First-principles data

- Cs2PtC2 in P-3m1, #164: DFT (r2SCAN) frequency of the highest polar LO mode 551 cm⁻¹
- K3OCl in Pnma, #62: r2SCAN+rVV10 electron effective mass m* 0.44 m_e
- PtTe2Br in C2/m, #12: r2SCAN+rVV10 cell volume per atom 27.6 Å^3/atom
- LuZnBe(PO4)F4 in Pmma: a hybrid's calculation of manganese's light (HSE06 ΔSCF on r2SCAN+U's structure, scaled to measurement) E_em(Mn²⁺) 2.46 eV
- Ni3AlGe2 in P4/mmm, #123, P = 2.5 GPa: DFT (PBEsol) cell volume per atom 12.0 Å^3/atom
- YCuZnAs2 in P3m1, #156: r2SCAN with spin–orbit coupling (remark: The undoped crystal's own electrons and holes change the coefficient by 10 μV/K or more up to 10¹⁸ per cm³ at 300 K, up to 10¹⁹ at 600 K and up to 10²⁰ at 900 K, and the second set's often at heavier doping and lower temperature too. Those values hang on the gap, and on giving electrons and holes the same relaxation time. r2SCAN usually makes a gap too narrow. HSE06 gives these bands a gap of 0.37 eV) n_i at 300 K 6.6e+17 per cm³, n_i at 600 K 8.4e+18 per cm³, n_i at 900 K 3e+19 per cm³
- Fm-3m Ir(111) on F-43m GaAs(111)B, fit 2: r2SCAN+rVV10 (remark: this method failed a lab check: work of separation) interface separation energy 2.69 J/m^2
- gamma-TiAl in P4/mmm, #123, sheared by +3.6% between the [001] and [110] axes: PET-OMAD-S (machine-learned potential) lowest optical-branch frequency at the BZ center (negative for an imaginary mode) 258.6 cm⁻¹